compound; symmetry; system; functional; remark; result; experiment
Sr5Pd2Sn; #140; -; r2SCAN; -; density of states at the Fermi energy 0.58 per eV per atom; -
InGaAl4N2P4; Cm; -; MACE-MPA-0 (machine-learned potential); -; bulk modulus B 100 GPa; -
amorphous SiO2; -; interstitial Mg, mean over sites; HSE06; "this method failed its lab check; a learned potential made the glass; HSE06 spreads holes too much in silica"; effective U for charge state +1 0.49 eV; -
Fe3Mn; #10; -; PET-OMat-S (machine-learned potential); -; volume 11 Å³ per atom; -
Pr2TiO5; #62; -; r2SCAN; -; volume 15 Å³ per atom; -
Ti3Pt2NiSi3; #9; -; vdW-DF2; doubtful: it includes the strain energy of another functional's geometry; total-energy difference E − E(ordered Imm2) 0.169 meV/atom; -
La2AgAuSi2; #187; -; r2SCAN; -; "electron occupation of the 5d subshell per gold atom 9.5; EF-referenced center of mass of the occupied Au 5d partial DOS -5.44 eV; electron occupation of the 3p subshell per silicon atom 3.3; EF-referenced center of mass of the occupied Si 3p partial DOS -2.28 eV"; -
Cs3BiBr6; #84; -; r2SCAN+rVV10; -; "NN Bi–Br separation 2.85 Å; NN Cs–Br separation 3.56 Å"; -
TiW3; Fm-3m; -; r2SCAN; -; "average partial charge on titanium by Bader partitioning 1.23 e; average partial charge on tungsten by Bader partitioning -0.41 e"; -
Zr3Rh4; #148; -; r2SCAN; without LO-TO splitting; ω_max(Γ) 225 cm-1; -
monoclinic Y2WO6; -; at 600 K; r2SCAN; -; "lattice thermal conductivity 2.7 W/(m·K); isotope-pure lattice thermal conductivity (LTC) 2.7 W/(m·K); κ_lat (grain size 100 nm) 2.2 W/(m·K); lattice component of thermal diffusivity 0.87 mm²/s; ρc_v 3.08 MJ/(m³ K); specific-heat-weighted anharmonic phonon linewidth in percent of frequency 4.2"; -
TlCrMoF6; #15; -; r2SCAN+U; -; enthalpy of formation -2.5 eV atom⁻¹; -
Zr3SnCN; #164; -; r2SCAN; -; "average partial charge on zirconium by Bader partitioning 1.69 e; average partial charge on tin by Bader partitioning -0.99 e; average partial charge on carbon by Bader partitioning -2.11 e; average partial charge on nitrogen by Bader partitioning -1.96 e"; -
C18H26N4O12Zn; #2; -; r2SCAN+rVV10; -; "energy above the hull (EAH) 141 meV/atom; cohesive energy per atom 4.72 eV atom⁻¹; crystallographic density Dx 1.81 g/cm3"; -
monoclinic HfO2; -; +2% uniaxial strain along [001]; GW (G0W0 from HSE06); -; calculated minimum direct band gap 6.298 eV; unstrained HfO2 (monoclinic, P21/c): smallest direct gap = 5.61 eV (powder, 300 K, diffuse reflectance)
ordered In0.2Al0.8As0.2Sb0.8; #160; neutral antimony vacancy (V_Sb) (site 2 of 4), 70-atom cell; r2SCAN; -; "average nearest-neighbor outward relaxation at the defect site -0.728 Å; maximum host-atom displacement 3.075 Å"; -
Pb2CdSn3S6; #12; -; SevenNet-l3i5 (machine-learned potential); -; lowest zone-center optical phonon frequency (negative if imaginary) -27.09 cm-1; -
Sc2Te3; #163; holes; r2SCAN with spin–orbit coupling; The undoped crystal's own electrons and holes change the coefficient by 10 μV/K or more up to 10¹⁸ per cm³ at 300 K, up to 10¹⁹ at 600 K and up to 10²⁰ at 900 K, and the second set's often at heavier doping and lower temperature too. Those values hang on the gap, and on giving electrons and holes the same relaxation time. r2SCAN usually makes a gap too narrow. HSE06 gives these bands a gap of 0.54 eV; "900 K Seebeck coefficient when doped to 1e+18 carriers per cubic centimeter 116 μV K⁻¹; 900 K Seebeck coefficient when doped to 1e+19 carriers per cubic centimeter 126 μV K⁻¹; 900 K Seebeck coefficient when doped to 1e+20 carriers per cubic centimeter 130 μV K⁻¹"; -
Zr2AgAl; P4/mmm; +1% uniaxial strain along [110]; r2SCAN; -; "mean Fermi speed 3.590 10⁵ m/s; strain energy Es 0.493 meV/atom; stress along the uniaxial loading direction (positive for tension) 1.005 GPa"; -
RbKTcBr6; #163; -; r2SCAN+rVV10; -; highest spin moment in any atom-centred sphere 2.20 Bohr magnetons; -
Tl2Hg3Se4; #15; -; r2SCAN+rVV10; -; calculated Eg 1.4 eV; optical gap = 1.57 eV (at an unstated temperature)
Rb2KSbF6; R3; -; HSE06; -; calculated Eg 5.9 eV; -
glassy Zr2Al2O7; -; nitrogen-on-oxygen substitution (N_O), mean over sites; HSE06; "this method missed its lab check; a learned potential made the glass; often inside a band"; "vertical CTL (0 → +1) vs. VBM -0.10 eV; vertical transition level (0 → +1), depth below the conduction band minimum 5.38 eV"; -
glassy arsenic-antimony-selenium (14 at.% As, 25 at.% Sb and 61 at.% Se); -; -; r2SCAN+rVV10; -; "dens. 4.953 g/cm3; tensile modulus 17.316 GPa; average bond length 2.566 Å; formation energy per atom -0.124 eV atom⁻¹"; -
GaOCl; #61; -; HSE06; -; volume 22 Å³ per atom; -
MoNiB2; Pnma; neutral Ni-on-Mo antisite, 32-atom cell, from the pure elements; PBEsol; -; E_form 2.1 eV; -
WFePt6; #12; -; r2SCAN; -; "electric field gradient Vzz at W -1.28 ×10²¹ V/m²; W-site field-gradient asymmetry parameter 0.49; electric field gradient Vzz at Fe -0.27 ×10²¹ V/m²; Fe-site field-gradient asymmetry parameter 0.85"; -
cubic CoSi2(110)/tetragonal SrMoO4(001) stack; -; -; r2SCAN+rVV10; -; "shortest interatomic distance across the interface 1.72 Å; dipole potential step across the interface 1.30 eV"; -
Cu3ScSe3; #148; temperature: 300, bands: hse06, carriers: electrons, doping: 19; phonons at Γ and the response to a field (r2SCAN+rVV10); -; "static relative permittivity supplied to AMSET 21.0; effective polar phonon energy 29 meV"; -
CaH2P2O7; #15; -; r2SCAN; -; "one-dimensional rms displacement of Ca atoms at 298 K 0.095 Å; one-dimensional rms displacement of H atoms at 298 K 0.156 Å; one-dimensional rms displacement of P atoms at 298 K 0.092 Å; one-dimensional rms displacement of O atoms at 298 K 0.120 Å"; -
Ca2YbBN3; #123; -; r2SCAN; -; absolute local spin moment on Yb including SOC 0.15 Bohr magnetons; -
HfMo5; #65; on the lattice of TiMo5; r2SCAN; -; "average nearest-neighbour interatomic distance 2.700 Å; Hf-site bond length averaged over the 8 nearest neighbours 2.751 Å"; -